| formula | symmetry | case | functional | remark | result | experiment |
|---|---|---|---|---|---|---|
| calcium lanthanum silver sulfide (CaLaAgS3) | #62 | - | r2SCAN shifted to the HSE06 gap | - | RI (long-wavelength limit) 2.50; electronic contribution to the dielectric constant 6.23; optical constant n at 589 nm 2.67; birefringence Δn at long wavelengths 0.009; Δn(589 nm) 0.028; direct absorption onset at α = 1 μm⁻¹ 2.83 eV | - |
| perovskite samarium scandate | - | - | optB86b-vdW | 4f levels left out | calculated band gap 4.43 eV | SmScO3 (Pnma): band gap = 5.55 eV (film, ellipsometry) |
| lanthanum rhodium fluoride (LaRhF6) | #225 | - | r2SCAN | - | ∂E_g/∂p 35.0 meV/GPa; calculated ∂E_g/∂(ln V) -2.93 eV; calculated dE_g^dir/d ln V -2.94 eV; bulk modulus 83.5 GPa | - |
| ScNiIr2 intermetallic | #123 | - | r2SCAN | - | 450 nm reflectance 58 %; 550 nm reflectance 63 %; 633 nm reflectance 64 %; 650 nm reflectance 64 % | - |
| strontium copper indium selenide (SrCuInSe3) | #11 | calculated at 300 K | r2SCAN+rVV10 | - | median MFP of heat-carrying phonons 19 nm; median speed of heat-carrying phonons 1.9 km s⁻¹; median heat-carrier lifetime 9.5 ps | - |
| sodium titanium selenide (NaTiSe2) | #166 | double counting: fixed, bands: pbesol, kelvin: 600 | PBEsol+DMFT at 600 K with a fixed double counting, paramagnetic | - | band gap of the paramagnetic state from DMFT 0.0 eV; DMFT mass enhancement 1/Z 1.74; Sommerfeld coefficient γ per formula unit from DMFT 19.0 mJ/(mol K²); largest long-lived local moment of the paramagnet along a single axis from dynamical mean-field theory 0.60 μ_B; largest equal-time local moment along one axis in DMFT 1.58 μ_B | - |
| indium gallium oxide (InGa3O6) | #2 | calculated at 600 K | r2SCAN | - | κ_lat 5.6 W/(m·K); isotopically pure lattice thermal conductivity 5.6 W/(m·K); κ_ph with boundary scattering for 100 nm grains 4.0 W/(m·K); phonon thermal diffusivity D_ph 1.7 mm²/s; volumetric heat capacity at constant volume 3.35 MJ/(m³ K); heat-capacity-weighted relative anharmonic linewidth (% of phonon frequency) 3.0 | - |
| monoclinic gadolinia | #12 | calculated at 300 K | r2SCAN | - | κ_lat 2.9 W/(m·K); isotopically pure lattice thermal conductivity 2.9 W/(m·K); κ_ph with boundary scattering for 100 nm grains 2.2 W/(m·K); phonon thermal diffusivity D_ph 1.2 mm²/s; volumetric heat capacity at constant volume 2.40 MJ/(m³ K); heat-capacity-weighted relative anharmonic linewidth (% of phonon frequency) 5.0 | Gd2O3 (Ia-3): thermal conductivity = 0.1 W/(cm K) |
| Fe4Pt intermetallic | #87 | - | r2SCAN | - | stiffness matrix element C16 40.6 GPa | - |
| calcium nickel germanide (Ca2Ni3Ge2) | #51 | (001) face, spin polarization neglected | r2SCAN | - | electron work function 2.91 eV | - |
| monoclinic arsenic triselenide (010)/cubic cadmium sulfide (110) | - | - | r2SCAN+rVV10 | - | ideal work of separation (W_sep) 0.38 J/m^2; shortest interatomic distance across the interface 3.12 angstrom; interfacial dipole energy -0.59 eV | - |
| LaTi2PdRh intermetallic | #107 | - | r2SCAN | - | formation energy -0.59 eV per atom | - |
| chalcopyrite copper indium sulfide | - | - | r2SCAN | - | vibrational frequency with the highest IR intensity 240 cm^-1; IR intensity of the most intense mode 296 km/mol; sum of IR intensities 987 km/mol; highest polar LO phonon frequency 339 cm^-1 | - |
| aluminum arsenate (AlAsO4) | #82 | biaxial ε_∥ = +1%, (001) plane | HSE06 | - | calculated band gap 6.48 eV | - |
| Y4Mg3In14Sn3N24 | #143 | - | r2SCAN, from the elastic constants | - | polycrystalline P-wave velocity V_P 5.87 km s⁻¹; v_t (polycrystal) 3.05 km s⁻¹; elastic Debye temperature 410 K | - |
| strontium chromium nitride (SrCrN2) | #122 | - | r2SCAN | - | calculated band gap 0.00 eV | - |
| amorphous Al0.52Hf0.48O1.74 | - | - | r2SCAN | a learned potential made the glass | total dielectric constant (electronic + ionic) 13.044 | - |
| ZrTiCu4 intermetallic | #123 | - | r2SCAN | - | DOS(E_F) 0.37 per eV per atom | - |
| C22H28Cd3N2O14P2 | #2 | - | r2SCAN+rVV10 | - | ∂E_g/∂p -27.7 meV/GPa; calculated ∂E_g/∂(ln V) 0.72 eV; calculated dE_g^dir/d ln V 0.31 eV; bulk modulus 25.9 GPa | - |
| WNiCu2 intermetallic | #99 | - | HSE06 | - | elastic constant C13 141.7 GPa; elastic constant C33 228.3 GPa; elastic constant C44 112.7 GPa; ν_VRH 0.328; longitudinal acoustic velocity (polycrystalline average) 4.828 km s⁻¹; polycrystalline transverse sound velocity 2.441 km s⁻¹ | - |
| BaAg2TiSe3S | #1 | - | r2SCAN + spin-orbit coupling | The undoped crystal's own electrons and holes change the coefficient by 10 μV/K or more up to 10¹⁸ per cm³ at 900 K, and the second set's often at heavier doping and lower temperature too. Those values hang on the gap, and on giving electrons and holes the same relaxation time. r2SCAN usually makes a gap too narrow. HSE06 gives these bands a gap of 1.33 eV | intrinsic σ/τ along the most conductive axis at 600 K 0.0072 ×10¹⁸ per Ω m s; intrinsic σ/τ along the most conductive axis at 900 K 0.13 ×10¹⁸ per Ω m s; intrinsic conductivity per relaxation time σ/τ at 600 K along the second most conductive axis 0.0044 ×10¹⁸ per Ω m s; intrinsic conductivity per relaxation time σ/τ at 900 K along the second most conductive axis 0.088 ×10¹⁸ per Ω m s; undoped conductivity-to-relaxation-time ratio in the third most conductive principal direction at 600 K 0.0034 ×10¹⁸ per Ω m s; undoped conductivity-to-relaxation-time ratio in the third most conductive principal direction at 900 K 0.071 ×10¹⁸ per Ω m s | - |
| Mo8Ni intermetallic | #139 | - | HSE06 | - | formation energy 0.16 eV per atom | - |
| L10 NbIr(101)/cubic barium zirconate (100), lattice match 3 | - | - | r2SCAN+rVV10 | this method failed a lab check: work of separation | ideal work of separation (W_sep) 2.29 J/m^2 | - |
| copper gallium germanide (Cu6GaGe) | #25 | - | r2SCAN | - | ε_2 at 0.5 eV excluding the intraband (Drude) term 101; ε_2 at 0.75 eV excluding the intraband (Drude) term 45; ε_2 at 1 eV excluding the intraband (Drude) term 21; ε_2 at 1.25 eV excluding the intraband (Drude) term 11; ε_2 at 1.5 eV excluding the intraband (Drude) term 6.9; ε_2 at 2 eV excluding the intraband (Drude) term 6.3 | - |